[r2SCAN+rVV10] Zn3NiTe5 in #143, without spin polarization: cell volume per atom = 26.6 Å^3/atom
[r2SCAN+U] ErCu(TeO3)2Br in #14: cell volume per atom = 16.8 Å^3/atom [measured: volume 16.88 Å³/atom (293 K, diffraction)]
[LAK] HfTe in P-6m2, at 4 GPa: cell volume per atom = 23.2 Å^3/atom
[DFT-r2SCAN] IrNi7Ge4 in #164: cell volume per atom = 11.8 Å^3/atom
[r2SCAN+D3(BJ)-ATM] C12H4I4O2S4 in #2, at 4.5 GPa: cell volume per atom = 14.2 Å^3/atom [measured: C12H4I4O2S4 (P-1) at ambient pressure: volume 17.76 Å³/atom (300 K, diffraction)]
[r2SCAN+rVV10] rocksalt ScSb: cell volume per atom = 25.1 Å^3/atom [measured: volume 25.05 Å³/atom (diffraction)]
[PET-OMat-S (machine-learned potential)] In4Ga3AlAs8 in P-4m2: cell volume per atom = 26.6 Å^3/atom
[vdW-DF3-opt2] Ga4P3Bi in #215: cell volume per atom = 23.1 Å^3/atom
[r2SCAN+rVV10] Zr2MnFeRu4 in #139: cell volume per atom = 15.2 Å^3/atom
[DFT-r2SCAN] Tb3InN in Pm-3m: cell volume per atom = 22.5 Å^3/atom [measured: volume 22.29 Å³/atom (diffraction)]
[vdW-DF] HfS2 in #29: cell volume per atom = 20.6 Å^3/atom
[DFT-r2SCAN] Cd6S2TeSe3 in #8: cell volume per atom = 28.6 Å^3/atom
[DFT-r2SCAN] ordered Rb0.25Na0.75NO3 in #155: cell volume per atom = 13.9 Å^3/atom
[r2SCAN+U+rVV10] Fe2RuBr8 in C2/m: cell volume per atom = 28.5 Å^3/atom
[rev-vdW-DF2] Ta3In in #123, +2.4% isotropic strain within the (100) plane: cell volume per atom = 19.3 Å^3/atom
[DFT-r2SCAN] YHfNi2 in P4/mmm: cell volume per atom = 17.4 Å^3/atom
[r2SCAN+rVV10] Zr2Ge in #140: cell volume per atom = 19.9 Å^3/atom
[DFT-PBEsol] La3Y3Zn3AlTl2 in #44: cell volume per atom = 25.6 Å^3/atom
[r2SCAN+U] CuFeSc2O5 in #194: cell volume per atom = 12.0 Å^3/atom
[rigid-ion Morse (force field)] Mg2SiO4 in #122: cell volume per atom = 11.6 Å^3/atom [measured: Mg2SiO4 (Pnma): volume 10.34 Å³/atom (diffraction)]
[r2SCAN+rVV10] KIn3Br4 in P2/c: cell volume per atom = 33.2 Å^3/atom
[r2SCAN+rVV10] Ba2NpSe4 in #55: cell volume per atom = 32.8 Å^3/atom
[DFT-HSE06] ordered Cs2Rb0.5K0.5Sb in #187: cell volume per atom = 52.7 Å^3/atom
[MS-PBEl] ScTlSSe in #187: cell volume per atom = 25.2 Å^3/atom
[rVV10] ordered GaI1.5Br0.5 in #5: cell volume per atom = 38.8 Å^3/atom
[r2SCAN+U] RuV2O6 in #58: cell volume per atom = 10.1 Å^3/atom
[DFT-HSE06] KSbF6 in #225: cell volume per atom = 23.6 Å^3/atom
[DFT-r2SCAN] Pb2MgSi2O7 in #113: cell volume per atom = 14.3 Å^3/atom
[DFT-r2SCAN] CrWMo2C2N2 in #164: cell volume per atom = 9.8 Å^3/atom
[r2SCAN+rVV10] CaNiGa2 in #63: cell volume per atom = 17.7 Å^3/atom [measured: volume 18.29 Å³/atom (293 K, diffraction)]
[DFT-r2SCAN] NiCu5 in #65: cell volume per atom = 11.2 Å^3/atom
[r2SCAN+rVV10] C10H8CdClN3S in #2: cell volume per atom = 11.5 Å^3/atom [measured: volume 12.03 Å³/atom (293 K, diffraction)]